Computed values

| formula | space group | case | experiment | functional | remark | result |
|---|---|---|---|---|---|---|
| monoclinic TiTaMo | Cm, No. 8 | - | - | DFT (r2SCAN) | - | σ_abs/V for a small spherical nanoparticle in water at λ = 400–700 nm 12 μm²/μm³; σ_abs/V for a small spherical nanoparticle in water at λ = 700–1350 nm 4.2 μm²/μm³ |
| monoclinic Sc6Ge2BiTe3 | C2/m, No. 12 | - | - | DFT (r2SCAN) | metallic, and in good metals electrons carry most of the heat | Pugh ratio (K/G) 1.57; P-wave velocity V_P 4.73 km/s; shear-wave speed c_s 2.77 km/s; average sound speed v_avg 3.07 km/s; Debye temperature θ_D 316 K; κ_min 0.68 W/(m·K) |
| Te (10-10)/Ga4GeO8 (001) heterojunction | - | - | - | r²SCAN+rVV10 with HSE06 band edges | - | valence band offset ΔE_v (positive if lower in the substrate) 3.98 eV; conduction band offset ΔE_c (positive if lower in the substrate) 0.14 eV |
| cubic K6BaBr8 | Fm-3m, No. 225 | - | - | r²SCAN+rVV10 | - | electron DOS effective mass 0.39 m_e; effective density of states in the conduction band at room temperature 6.1e+18 cm⁻³; energy separation between the two lowest conduction bands 0.58 eV; effective mass of holes 6.7 m_e; effective hole mass for density of states calculations 11 m_e; 300 K effective density of valence-band states N_V 9.2e+20 cm⁻³ |
| monoclinic Pr3Si2S8Br | C2/c, No. 15 | - | density 4.168 g/cm³ (single crystal, X-ray density) | DFT (r2SCAN) | - | modulus of rigidity (G) 20.6 GPa; Young's modulus (Y) 54.6 GPa; ν 0.32; mass density 4.02 g/cm3; incompressibility K 49.5 GPa; universal anisotropy index A^U 1.1 |
| MoZn5Al8 | I-4m2 | - | - | DFT (r2SCAN) | - | DOS at the Fermi level 0.31 per eV per atom |
| SrIrF6 | R-3 | - | - | DFT (r2SCAN) | - | ΔH_f -2.65 eV/atom |
| orthorhombic In2Al3N4Sb | Imm2, No. 44 | - | - | PET-OMat-S (machine-learned potential) | - | lowest zone-center optical phonon frequency (negative if imaginary) 71.83 1/cm |
| monoclinic TeSe2 | C2, No. 5 | - | - | r²SCAN+rVV10 | - | upper bound on the polarization switching barrier 23.9 meV/atom; upper bound on the polar well depth 23.9 meV/atom; upper bound on the ideal switching field 3.3 MV/cm; E_nonpolar − E_polar 23.9 meV/atom |
| monoclinic La3Cu4Zn2 | C2/m, No. 12 | - | - | DFT (r2SCAN) | - | elastic constant C46 -0.7 GPa |
| BaMg3In2 | C2/m | - | - | DFT (r2SCAN) | - | elastic constant C11 48.7 GPa; elastic constant C12 23.4 GPa; elastic constant C13 32.6 GPa; elastic constant C22 57.2 GPa; elastic constant C23 27.3 GPa; elastic constant C33 44.7 GPa |
| NaAlSe2 | I-42d | - | NaAlSe2 (C2/c): volume 24.88 Å³/atom (diffraction) | r²SCAN+rVV10 | - | cell volume per atom 25.6 Å³ per atom |
| tetragonal Na2Fe2OSe2 | I4/mmm, No. 139 | - | - | DFT (r2SCAN) | - | average on-site force constant of Na 39 N/m; average on-site force constant of Fe 92 N/m; average on-site force constant of O 126 N/m; average on-site force constant of Se 85 N/m |
| tetragonal Zr8In4GaSn3 | I4/mmm, No. 139 | - | - | PET-OMat-S (machine-learned potential) | - | lowest zone-center optical phonon frequency (negative if imaginary) 62.69 1/cm |
| triclinic BaTi6O12 | P-1, No. 2 | - | - | r²SCAN+U | - | elastic constant C11 206 GPa; elastic constant C12 94.4 GPa; elastic constant C13 114 GPa; elastic constant C22 243 GPa; elastic constant C23 105 GPa; elastic constant C33 222 GPa |
| KCuSe | Cmcm | - | - | hybrid DFT (HSE06) | - | calculated minimum direct energy gap 2.974 eV |
| rhombohedral SrCaLa2CoTe2O12 | R3, No. 146 | - | - | hybrid DFT (HSE06) | - | ΔH_f -2.30 eV/atom |
| Sr4Se3S | R-3m | N on Se's site, site 6c at 0 0 0.25 | - | hybrid DFT (HSE06) | - | trap level E_t − E_v (+/0) 0.67 eV; trap depth E_c − E_t (+/0) 2.43 eV; trap level E_t − E_v (0/-) 1.48 eV; trap depth E_c − E_t (0/-) 1.61 eV |
| cubic trinickel silicide | Pm-3m, No. 221 | - | formation enthalpy -149 kJ/mol (298 K) | PBE0 | - | ΔH_f -0.40 eV/atom |
| monoclinic Cr2Ag2SbS6(010) | C2/m, No. 12 | 10.7 Å thick layer | - | DFT (LDA) | - | maximum local spin moment 3.004 μB |
| Sr2V2O7 | C2/m | holes | - | r²SCAN + spin-orbit coupling | - | S at carrier concentration 1e+18 cm⁻³ and T = 900 K 832 μV/K; S at carrier concentration 1e+19 cm⁻³ and T = 900 K 633 μV/K; S at carrier concentration 1e+20 cm⁻³ and T = 900 K 435 μV/K; S at carrier concentration 1e+21 cm⁻³ and T = 900 K 242 μV/K |
| Ag2CrO2(PO4) | C2/m | - | - | r²SCAN+U | - | d_NN(P–O) 1.53 Å; d_NN(Cr–O) 1.59 Å; d_NN(Ag–O) 2.21 Å |
| La2CuIrO6 | P21/c | - | - | DFT (r2SCAN) | - | ΔH_f -2.30 eV/atom |
| tetragonal CoAu4Zn5 | P4/mmm, No. 123 | - | - | DFT (r2SCAN) | - | magnitude of the spin contribution to the cobalt magnetic moment in the presence of SOC 1.64 μB |